Calculated properties

| Formula | Space group | Case | Theory | Remark | Result | experiment |
|---|---|---|---|---|---|---|
| Ca5ScMg6 | Immm | - | DFT-r2SCAN | - | reflectance (450 nm) 53 %; reflectance (550 nm) 59 %; reflectance (633 nm) 61 %; reflectance (650 nm) 62 % | - |
| zinc-blende GaAs | - | - | DFT-r2SCAN | - | lattice thermal conductivity along a at 300 K by the Boltzmann equation in r2SCAN 44.30 W/(m K); lattice thermal conductivity along b at 300 K by the Boltzmann equation in r2SCAN 44.30 W/(m K); lattice thermal conductivity along c at 300 K by the Boltzmann equation in r2SCAN 44.30 W/(m K); free path beyond which half of the heat is carried at 300 K by the Boltzmann equation in r2SCAN 179.9 nm; mean lattice thermal conductivity with one isotope of each element at 300 K by the Boltzmann equation in r2SCAN 45.34 W/(m K); share of the heat-carrying phonons' scattering that is by four-phonon collisions at 300 K by the Boltzmann equation in r2SCAN 10.0 % | thermal conductivity = 0.46 W/(cm K) (300 K), thermal conductivity = 0.46 W/(cm K) (high resistivity) |
| Sr2Ag3In4Al | P-4m2 | - | DFT-r2SCAN | - | states at the Fermi level per eV per atom of its element (Sr 4d) 0.47; states at the Fermi level per eV per atom of its element (Ag 4d) 0.063; states at the Fermi level per eV per atom of its element (In 5s) 0.047; states at the Fermi level per eV per atom of its element (In 5p) 0.55; states at the Fermi level per eV per atom of its element (Al 3p) 0.31 | - |
| BaTe (100)/BaSe₃ (100) stack, lattice match 2 | - | - | r2SCAN+rVV10 | - | work of separation 0.468 J/m²; shortest distance across 2.60 Å; interface dipole -0.959 eV | - |
| zirconium copper arsenide (Zr₄Cu₃As₈) | P4̄m2 | - | DFT-r2SCAN | - | elastic constant (C11) 204 GPa; elastic constant (C12) 84.5 GPa; elastic constant (C13) 83.5 GPa; elastic constant (C33) 153 GPa; elastic constant (C44) 58.3 GPa; elastic constant (C66) 70.2 GPa | - |
| LuZrTi2P2 | I4mm | +1.5% biaxial strain in the (001) plane | r2SCAN+D3(BJ) | - | volume 17.1 Å³/atom | - |
| Zr-Co-In-Ga compound Zr₄Co₂In₃Ga₂ | P2/m | - | DFT-r2SCAN | - | states at the Fermi level per eV per atom of its element (Zr 4d) 0.51; states at the Fermi level per eV per atom of its element (Co 3d) 0.32; states at the Fermi level per eV per atom of its element (In 5s) 0.020; states at the Fermi level per eV per atom of its element (In 5p) 0.22; states at the Fermi level per eV per atom of its element (Ga 4s) 0.017; states at the Fermi level per eV per atom of its element (Ga 4p) 0.22 | - |
| BeZn4Se4Te | Cm | - | DFT-PBEsol | - | lowest optical phonon at the zone centre (negative if imaginary) 50.32 cm⁻¹ | - |
| V-Fe-Ni-Ru compound VFeNiRu | Pmmm | - | r2SCAN + spin-orbit coupling | - | orbital moments (spins along b, V) -0.010 μB; orbital moments (spins along b, Ni) 0.017 μB; orbital moments (spins along a, V) -0.016 μB | - |
| cubic PbHfO3 | Pm-3m | - | r2SCANh | - | calculated band gap 3.55 eV | PbHfO3 (perovskite, Pbam): band gap = 3.4 eV (optical measurement) |
| Zr-V-W compound ZrVW₂ | P4/mmm | - | PBEsol+DMFT | - | largest lasting moment of a d shell in the paramagnet 0.173 μB; largest instantaneous moment of a d shell 1.765 μB; mass enhancement of the quasiparticles 1.061 | - |
| β1-Cu₃Al | - | antimony substituting for aluminum (Sb_Al), 1 of 8 replaced | DFT-r2SCAN | - | density of states within about 0.4 eV of the Fermi level 0.263 states/eV per atom | - |
| ZrVGe | I4/mmm | - | DFT-r2SCAN | - | bulk modulus 133 GPa | - |
| Y-Pd-Zn compound Y₃Pd₂Zn | P3̄m1 | (101̄0)-oriented surface, 8.5 Å slab | HISS | doubtful: it includes the strain energy of another functional's geometry | surface energy 1.15 J/m2 | - |
| Sr2In2Bi | Cmmm | - | DFT-r2SCAN | - | volume 32.6 Å³/atom | - |
| YH₂ (111)/InGaO₃ (0001) stack | - | - | r2SCAN+rVV10 | - | shortest distance across 2.14 Å; interface dipole -1.46 eV | - |
| Sc₅Sb₄Se | Immm | with the lattice vectors of Sc₅Sb₄S | DFT-r2SCAN | - | mean distance to the nearest neighbour 2.864 Å; mean distance from the Se site to its 6 nearest neighbours 2.838 Å | - |
| Sr5VSb4 | C2 | - | DFT-r2SCAN | the magnetic order is undecided | net magnetic moment 0.07 μB/atom | - |
| Zr2Se | P63/mmc | - | DFT-r2SCAN | - | formation energy -1.02 eV/atom | - |
| NpO(AsO4) | C2/c | - | DFT-HSE06 | - | calculated least direct gap 3.30 eV | - |
| a-ZTO (Sn:Zn = 63:37) | - | - | r2SCAN+rVV10 | a learned potential made the glass | density 6.30 g/cm³ | - |
| Ca3Ag9Al2 | Immm | - | DFT-r2SCAN | - | nearest neighbours (Ag–Al) 2.69 Å; nearest neighbours (Ag–Ag) 2.71 Å; nearest neighbours (Ca–Ag) 3.17 Å | - |
| Mo-Rh-Co-Ni compound Mo₄Rh₈Co₃Ni | Cm | - | DFT-r2SCAN | - | density of states within about 0.4 eV of the Fermi level 0.705 states/eV per atom; spin polarisation near the Fermi level -1.44 %; largest spin moment on one atom 1.670 μB | - |
| YSbSe₃ | P2₁/m | selenium vacancy defect (v_Se), 2e site (0.42, 0.25, 0.34) | r2SCAN+rVV10 with HSE06 band edges | further charges may be stable | unpaired electrons (charge +2) 0.00; unpaired electrons (charge +1) 1; unpaired electrons (charge 0) 0.00; unpaired electrons (charge -1) 1 | - |
| Mn₃OF₅ | C2/m | - | r2SCAN+U | - | hole mass (along c) 2.3 m_e; hole mass (along b) 2.6 m_e; hole mass (normal to the bc plane) 26 m_e | - |
| zinc gallium sulfide (ZnGa₂S₄) | Fd3̄m | - | r2SCAN+U, scaled to measurement | - | energy of Mn²⁺'s emission from r2SCAN+U 2.05 eV | - |
| sodium iron oxide (Na₄FeO₃) | Cc | at T = 300 K | r2SCAN+U | - | lattice thermal conductivity 1.9 W/(m K); isotopically pure lattice thermal conductivity 1.9 W/(m K); lattice thermal conductivity in 100 nm grains 1.6 W/(m K); lattice thermal diffusivity 0.77 mm²/s; isochoric heat capacity 2.42 MJ/(m³ K); heat capacity weighted anharmonic linewidth percent of frequency 3.5 | - |
| Ca₂Co₃RuGa₃Ge | Pmm2 | - | DFT-r2SCAN | - | bulk modulus 87 GPa | - |
| BaGe₂P₂ | P4₂mc | - | DFT-r2SCAN | without LO-TO splitting | highest zone-center phonon frequency 361 cm-1 | - |
| Rb₄CuGe₂O₇ | P1̄ | - | r2SCAN+U | - | mean Bader basin volume (Rb) 26.7 Å³; mean Bader basin volume (Cu) 14.8 Å³; mean Bader basin volume (Ge) 8.3 Å³; mean Bader basin volume (O) 18.1 Å³ | - |
| Ag-Cu-Sn compound AgCu₂Sn | P4mm | - | PET-OMat-S (machine-learned potential) | - | formation energy 0.08 eV/atom | - |
| barium actinium bismuth oxide (BaAcBiO₄) | Imma | - | DFT-r2SCAN | - | mean Bader charge (Ba) 1.54 e; mean Bader charge (Bi) 1.82 e; mean Bader charge (Ac) 2.21 e; mean Bader charge (O) -1.39 e | - |